Calculated properties

compound, space group, case, functional, result, expt.
M'-YTaO4, P2/c, on the r2SCAN structure, r2SCANh, calculated lowest direct bandgap 5.87 eV, YTaO4 (C2/c): band gap 5.0 eV (transmittance)
Co2NbTaSi2, P-4m2, biaxially strained by +1.5% in the (001) plane, DFT (PBEsol), lowest zone-center optical phonon frequency (negative if imaginary) 146.2 1/cm, -
FeNaGe2O6, C2/c, -, r2SCAN+U, u_rms(Na) along a at 298 K 0.140 angstrom; r.m.s. amplitude of vibration of sodium parallel to the b axis at 298 K 0.103 angstrom; root-mean-square displacement of sodium along the c axis at 298 K 0.126 angstrom; u_rms(Fe) along a at 298 K 0.071 angstrom; r.m.s. amplitude of vibration of iron parallel to the b axis at 298 K 0.072 angstrom; root-mean-square displacement of iron along the c axis at 298 K 0.072 angstrom, -
AgNiF3, Cmcm, -, hybrid DFT (HSE06), ε_∞ 2.82; optical refractive index 1.68; linear birefringence 0.040; R (below E_g) 0.064; electronic contribution to the polarizability 5.43 Å³ per formula unit, -